Simulation summary

crystal	symmetry	system	experiment	theory	remark	result
alpha-Li$_{7}$VN$_{4}$	-	absolute temperature 600 K	-	r²SCAN	-	a-axis lattice thermal conductivity 2.9 W m⁻¹ K⁻¹; lattice thermal conductivity along the b axis 2.9 W m⁻¹ K⁻¹; phonon thermal conductivity parallel to c 3.7 W m⁻¹ K⁻¹
Ni1 O3 V1	P$\bar{1}$	absolute temperature 600 K	-	r²SCAN+U	-	lattice thermal conductivity 5.8 W m⁻¹ K⁻¹; phonon thermal conductivity of the isotopically pure crystal 5.9 W m⁻¹ K⁻¹; lattice thermal conductivity κ$_{L}$ for 100 nm grains 4.5 W m⁻¹ K⁻¹; lattice thermal diffusivity α$_{L}$ 1.5 mm²/s; volumetric heat capacity at constant volume 3.89 MJ/(m³ K); heat-capacity-weighted relative anharmonic linewidth (% of phonon frequency) 4.2
Li4 N6 Si2 Sr3	C2/m	absolute temperature 300 K	-	r²SCAN	-	a-axis lattice thermal conductivity 3.2 W m⁻¹ K⁻¹; lattice thermal conductivity along the b axis 2.9 W m⁻¹ K⁻¹; phonon thermal conductivity parallel to c 3.1 W m⁻¹ K⁻¹
Ba1 Nd2 O4	Pnma	absolute temperature 300 K	-	r²SCAN	-	lattice thermal conductivity 3.0 W m⁻¹ K⁻¹; phonon thermal conductivity of the isotopically pure crystal 3.0 W m⁻¹ K⁻¹; lattice thermal conductivity κ$_{L}$ for 100 nm grains 2.3 W m⁻¹ K⁻¹; lattice thermal diffusivity α$_{L}$ 1.4 mm²/s; volumetric heat capacity at constant volume 2.10 MJ/(m³ K); heat-capacity-weighted relative anharmonic linewidth (% of phonon frequency) 3.5
Cr4 Cu2 Mg1 S8	R$\bar{3}$m	absolute temperature 300 K	-	r²SCAN	-	a-axis lattice thermal conductivity 2.7 W m⁻¹ K⁻¹; lattice thermal conductivity along the b axis 2.7 W m⁻¹ K⁻¹; phonon thermal conductivity parallel to c 3.0 W m⁻¹ K⁻¹
grattarolaite (Fe$_{3}$O$_{3}$(PO$_{4}$))	-	absolute temperature 300 K	-	r²SCAN+U	-	a-axis lattice thermal conductivity 4.3 W m⁻¹ K⁻¹; lattice thermal conductivity along the b axis 4.3 W m⁻¹ K⁻¹; phonon thermal conductivity parallel to c 4.5 W m⁻¹ K⁻¹
Mg1 Ni1 O2	R$\bar{3}$m	absolute temperature 600 K	-	r²SCAN+U	-	lattice thermal conductivity 11 W m⁻¹ K⁻¹; phonon thermal conductivity of the isotopically pure crystal 12 W m⁻¹ K⁻¹; lattice thermal conductivity κ$_{L}$ for 100 nm grains 8.3 W m⁻¹ K⁻¹; lattice thermal diffusivity α$_{L}$ 2.7 mm²/s; volumetric heat capacity at constant volume 4.19 MJ/(m³ K); heat-capacity-weighted relative anharmonic linewidth (% of phonon frequency) 2.7
WMoS4	P-6m2	at 300 K	-	r²SCAN+rVV10	-	a-axis lattice thermal conductivity 150 W m⁻¹ K⁻¹; lattice thermal conductivity along the b axis 150 W m⁻¹ K⁻¹; phonon thermal conductivity parallel to c 1.7 W m⁻¹ K⁻¹
Ba1 Mn1 Se3 Sr1	Pnma	absolute temperature 600 K	-	r²SCAN+rVV10	-	a-axis lattice thermal conductivity 0.59 W m⁻¹ K⁻¹; lattice thermal conductivity along the b axis 1.1 W m⁻¹ K⁻¹; phonon thermal conductivity parallel to c 0.66 W m⁻¹ K⁻¹
Cd2 Hg1 Mg1 S4	I$\bar{4}$2m	absolute temperature 300 K	-	r²SCAN+rVV10	-	lattice thermal conductivity 2.0 W m⁻¹ K⁻¹; phonon thermal conductivity of the isotopically pure crystal 2.1 W m⁻¹ K⁻¹; lattice thermal conductivity κ$_{L}$ for 100 nm grains 1.3 W m⁻¹ K⁻¹; lattice thermal diffusivity α$_{L}$ 1.3 mm²/s; volumetric heat capacity at constant volume 1.55 MJ/(m³ K); heat-capacity-weighted relative anharmonic linewidth (% of phonon frequency) 1.9
In1 O4 W1	Cmmm	absolute temperature 300 K	-	r²SCAN+U	-	a-axis lattice thermal conductivity 23 W m⁻¹ K⁻¹; lattice thermal conductivity along the b axis 18 W m⁻¹ K⁻¹; phonon thermal conductivity parallel to c 42 W m⁻¹ K⁻¹
Mn1 Te2 Zn1	R3m	absolute temperature 300 K	-	r²SCAN+rVV10	-	a-axis lattice thermal conductivity 9.1 W m⁻¹ K⁻¹; lattice thermal conductivity along the b axis 9.1 W m⁻¹ K⁻¹; phonon thermal conductivity parallel to c 8.9 W m⁻¹ K⁻¹
Co1 O6 Pd1 Y2	P2$_{1}$/c	absolute temperature 600 K	-	r²SCAN+U	-	lattice thermal conductivity 2.9 W m⁻¹ K⁻¹; phonon thermal conductivity of the isotopically pure crystal 2.9 W m⁻¹ K⁻¹; lattice thermal conductivity κ$_{L}$ for 100 nm grains 2.5 W m⁻¹ K⁻¹; lattice thermal diffusivity α$_{L}$ 0.86 mm²/s; volumetric heat capacity at constant volume 3.40 MJ/(m³ K); heat-capacity-weighted relative anharmonic linewidth (% of phonon frequency) 4.3
As3 Cu1 Sn2	Cc	absolute temperature 600 K	-	r²SCAN+rVV10	metallic, and in good metals electrons carry most of the heat; the lattice part leaves out scattering by electrons, so may be too high	lattice thermal conductivity 5.3 W m⁻¹ K⁻¹; phonon thermal conductivity of the isotopically pure crystal 5.4 W m⁻¹ K⁻¹; lattice thermal conductivity κ$_{L}$ for 100 nm grains 3.0 W m⁻¹ K⁻¹; lattice thermal diffusivity α$_{L}$ 3.3 mm²/s; volumetric heat capacity at constant volume 1.62 MJ/(m³ K); heat-capacity-weighted relative anharmonic linewidth (% of phonon frequency) 2.8
BaCu2O2	I41/amd	at 300 K	-	r²SCAN	-	lattice thermal conductivity 2.9 W m⁻¹ K⁻¹; phonon thermal conductivity of the isotopically pure crystal 2.9 W m⁻¹ K⁻¹; lattice thermal conductivity κ$_{L}$ for 100 nm grains 2.2 W m⁻¹ K⁻¹; lattice thermal diffusivity α$_{L}$ 1.3 mm²/s; volumetric heat capacity at constant volume 2.16 MJ/(m³ K); heat-capacity-weighted relative anharmonic linewidth (% of phonon frequency) 4.1
BaMn2O(PO4)2	C2	at 600 K	-	r²SCAN+U	-	a-axis lattice thermal conductivity 2.2 W m⁻¹ K⁻¹; lattice thermal conductivity along the b axis 1.4 W m⁻¹ K⁻¹; phonon thermal conductivity parallel to c 0.80 W m⁻¹ K⁻¹
Cr1 Mn2 O4	C2/c	absolute temperature 300 K	-	r²SCAN+U	-	a-axis lattice thermal conductivity 18 W m⁻¹ K⁻¹; lattice thermal conductivity along the b axis 19 W m⁻¹ K⁻¹; phonon thermal conductivity parallel to c 18 W m⁻¹ K⁻¹
Cu2 Np1 S4 Tl2	C2/m	absolute temperature 300 K	-	r²SCAN	-	lattice thermal conductivity 0.68 W m⁻¹ K⁻¹; phonon thermal conductivity of the isotopically pure crystal 0.68 W m⁻¹ K⁻¹; lattice thermal conductivity κ$_{L}$ for 100 nm grains 0.59 W m⁻¹ K⁻¹; lattice thermal diffusivity α$_{L}$ 0.39 mm²/s; volumetric heat capacity at constant volume 1.73 MJ/(m³ K); heat-capacity-weighted relative anharmonic linewidth (% of phonon frequency) 5.5
Ba2 F2 Ge1 S3	Pnma	absolute temperature 300 K	-	r²SCAN	-	lattice thermal conductivity 2.8 W m⁻¹ K⁻¹; phonon thermal conductivity of the isotopically pure crystal 2.8 W m⁻¹ K⁻¹; lattice thermal conductivity κ$_{L}$ for 100 nm grains 1.8 W m⁻¹ K⁻¹; lattice thermal diffusivity α$_{L}$ 1.7 mm²/s; volumetric heat capacity at constant volume 1.65 MJ/(m³ K); heat-capacity-weighted relative anharmonic linewidth (% of phonon frequency) 1.9
Gd2 Hf2 O7	C2/m	absolute temperature 600 K	-	r²SCAN	-	lattice thermal conductivity 2.9 W m⁻¹ K⁻¹; phonon thermal conductivity of the isotopically pure crystal 2.9 W m⁻¹ K⁻¹; lattice thermal conductivity κ$_{L}$ for 100 nm grains 2.3 W m⁻¹ K⁻¹; lattice thermal diffusivity α$_{L}$ 1.2 mm²/s; volumetric heat capacity at constant volume 2.33 MJ/(m³ K); heat-capacity-weighted relative anharmonic linewidth (% of phonon frequency) 5.5
Co1 S5 U2	C2/c	absolute temperature 300 K	-	r²SCAN	-	lattice thermal conductivity 1.1 W m⁻¹ K⁻¹; phonon thermal conductivity of the isotopically pure crystal 1.1 W m⁻¹ K⁻¹; lattice thermal conductivity κ$_{L}$ for 100 nm grains 0.95 W m⁻¹ K⁻¹; lattice thermal diffusivity α$_{L}$ 0.56 mm²/s; volumetric heat capacity at constant volume 1.94 MJ/(m³ K); heat-capacity-weighted relative anharmonic linewidth (% of phonon frequency) 4.5
delafossite CuGaO$_{2}$	-	absolute temperature 600 K	-	r²SCAN	-	lattice thermal conductivity 12 W m⁻¹ K⁻¹; phonon thermal conductivity of the isotopically pure crystal 12 W m⁻¹ K⁻¹; lattice thermal conductivity κ$_{L}$ for 100 nm grains 7.5 W m⁻¹ K⁻¹; lattice thermal diffusivity α$_{L}$ 3.3 mm²/s; volumetric heat capacity at constant volume 3.53 MJ/(m³ K); heat-capacity-weighted relative anharmonic linewidth (% of phonon frequency) 4.3
Ba1 O1	P6$_{3}$/mmc	absolute temperature 300 K	Ba1 O1 (Fm-3m): thermal conductivity 2.3 W/(m K) (300 K)	r²SCAN+rVV10	-	lattice thermal conductivity 7.0 W m⁻¹ K⁻¹; phonon thermal conductivity of the isotopically pure crystal 7.0 W m⁻¹ K⁻¹; lattice thermal conductivity κ$_{L}$ for 100 nm grains 4.5 W m⁻¹ K⁻¹; lattice thermal diffusivity α$_{L}$ 4.5 mm²/s; volumetric heat capacity at constant volume 1.56 MJ/(m³ K); heat-capacity-weighted relative anharmonic linewidth (% of phonon frequency) 5.3
La2 O6 Pt1 Zn1	P2$_{1}$/c	absolute temperature 300 K	-	r²SCAN	-	a-axis lattice thermal conductivity 4.3 W m⁻¹ K⁻¹; lattice thermal conductivity along the b axis 3.5 W m⁻¹ K⁻¹; phonon thermal conductivity parallel to c 4.5 W m⁻¹ K⁻¹
Ag2Nb4O11	Cc	at 300 K	-	r²SCAN	-	a-axis lattice thermal conductivity 1.2 W m⁻¹ K⁻¹; lattice thermal conductivity along the b axis 1.5 W m⁻¹ K⁻¹; phonon thermal conductivity parallel to c 1.7 W m⁻¹ K⁻¹
Bi1 Ga1 O6 Se1	P$\bar{3}$1c	absolute temperature 600 K	-	r²SCAN	-	lattice thermal conductivity 2.8 W m⁻¹ K⁻¹; phonon thermal conductivity of the isotopically pure crystal 2.8 W m⁻¹ K⁻¹; lattice thermal conductivity κ$_{L}$ for 100 nm grains 2.4 W m⁻¹ K⁻¹; lattice thermal diffusivity α$_{L}$ 0.87 mm²/s; volumetric heat capacity at constant volume 3.17 MJ/(m³ K); heat-capacity-weighted relative anharmonic linewidth (% of phonon frequency) 4.0
GeP	R-3m	at 300 K	-	r²SCAN+rVV10	-	lattice thermal conductivity 45 W m⁻¹ K⁻¹; phonon thermal conductivity of the isotopically pure crystal 55 W m⁻¹ K⁻¹; lattice thermal conductivity κ$_{L}$ for 100 nm grains 16 W m⁻¹ K⁻¹; lattice thermal diffusivity α$_{L}$ 27 mm²/s; volumetric heat capacity at constant volume 1.66 MJ/(m³ K); heat-capacity-weighted relative anharmonic linewidth (% of phonon frequency) 0.34
GaGeS	R-3m	at 600 K	-	r²SCAN+rVV10	-	a-axis lattice thermal conductivity 9.8 W m⁻¹ K⁻¹; lattice thermal conductivity along the b axis 9.8 W m⁻¹ K⁻¹; phonon thermal conductivity parallel to c 1.4 W m⁻¹ K⁻¹
Mo1 O4 W1	Cmmm	absolute temperature 600 K	-	r²SCAN+U	-	lattice thermal conductivity 17 W m⁻¹ K⁻¹; phonon thermal conductivity of the isotopically pure crystal 18 W m⁻¹ K⁻¹; lattice thermal conductivity κ$_{L}$ for 100 nm grains 12 W m⁻¹ K⁻¹; lattice thermal diffusivity α$_{L}$ 5.4 mm²/s; volumetric heat capacity at constant volume 3.23 MJ/(m³ K); heat-capacity-weighted relative anharmonic linewidth (% of phonon frequency) 2.1
Cu2FeSnSe4	I-42m	at 300 K	-	r²SCAN	-	lattice thermal conductivity 6.5 W m⁻¹ K⁻¹; phonon thermal conductivity of the isotopically pure crystal 6.6 W m⁻¹ K⁻¹; lattice thermal conductivity κ$_{L}$ for 100 nm grains 2.8 W m⁻¹ K⁻¹; lattice thermal diffusivity α$_{L}$ 3.8 mm²/s; volumetric heat capacity at constant volume 1.72 MJ/(m³ K); heat-capacity-weighted relative anharmonic linewidth (% of phonon frequency) 2.2
wurtzstannite Cu$_{2}$MnGeS$_{4}$	-	absolute temperature 300 K	-	r²SCAN	-	lattice thermal conductivity 5.7 W m⁻¹ K⁻¹; phonon thermal conductivity of the isotopically pure crystal 5.7 W m⁻¹ K⁻¹; lattice thermal conductivity κ$_{L}$ for 100 nm grains 2.7 W m⁻¹ K⁻¹; lattice thermal diffusivity α$_{L}$ 2.9 mm²/s; volumetric heat capacity at constant volume 1.97 MJ/(m³ K); heat-capacity-weighted relative anharmonic linewidth (% of phonon frequency) 2.8
Li1 O4 Si1 Y1	P2$_{1}$/c	absolute temperature 300 K	-	r²SCAN	-	lattice thermal conductivity 6.8 W m⁻¹ K⁻¹; phonon thermal conductivity of the isotopically pure crystal 6.8 W m⁻¹ K⁻¹; lattice thermal conductivity κ$_{L}$ for 100 nm grains 4.5 W m⁻¹ K⁻¹; lattice thermal diffusivity α$_{L}$ 2.8 mm²/s; volumetric heat capacity at constant volume 2.42 MJ/(m³ K); heat-capacity-weighted relative anharmonic linewidth (% of phonon frequency) 1.7